{"compound": "MgB₂GeN₄", "space_group": "I4̄2m", "method": "hybrid DFT (HSE06)", "calculated band gap [eV]": 4.51}
{"compound": "AgZn₁₆Si₁₅O₄₈", "space_group": "P1", "method": "hybrid DFT (HSE06)", "calculated band gap [eV]": 1.76}
{"compound": "Li₂Tl₂STe₃", "space_group": "C2", "method": "rev-vdW-DF2", "calculated band gap [eV]": 0.49}
{"compound": "α-tetrafluoromethane", "method": "MN12-SX", "calculated band gap [eV]": 11.82}
{"compound": "Sr3RhO6", "space_group": "R-3", "method": "hybrid DFT (HSE06)", "calculated band gap [eV]": 1.54}
{"compound": "VPtGa", "space_group": "Cmmm", "method": "hybrid DFT (HSE06)", "calculated band gap [eV]": 0.00}
{"compound": "carbon subsulfide (C₃S₂)", "space_group": "Cmce", "method": "GW (G0W0 from r2SCAN)", "calculated band gap [eV]": 3.56}
{"compound": "δ-molybdenum mononitride", "space_group": "P6₃mc", "method": "B3LYP", "calculated band gap [eV]": 0.00, "experiment": "band gap 0 eV (a metal, no gap)"}
{"compound": "Mn6GePo4", "space_group": "P4/nmm", "method": "hybrid DFT (HSE06)", "calculated band gap [eV]": 0.83}
{"compound": "AgNiAuF6", "space_group": "P-31c", "method": "hybrid DFT (HSE06)", "calculated band gap [eV]": 1.60}
{"compound": "GeSiO4", "space_group": "Cmmm", "system": "on the lattice of SnSiO4", "method": "GW (G0W0 from r2SCAN)", "calculated band gap [eV]": 3.69}
{"compound": "Y₄NCl₆", "space_group": "Pbam", "method": "hybrid DFT (HSE06)", "calculated band gap [eV]": 0.00}
{"compound": "Ho6NpO12", "space_group": "R-3", "method": "hybrid DFT (HSE06)", "remark": "4f levels left out", "calculated band gap [eV]": 3.82}
{"compound": "CsPdF3", "space_group": "Pm-3m", "method": "hybrid DFT (HSE06)", "calculated band gap [eV]": 3.63}
{"compound": "BSeF", "space_group": "P3m1", "method": "hybrid DFT (HSE06)", "calculated band gap [eV]": 4.05}
{"compound": "TaPt₂S₂Se₄", "space_group": "P3m1", "method": "rev-vdW-DF2", "calculated band gap [eV]": 0.00}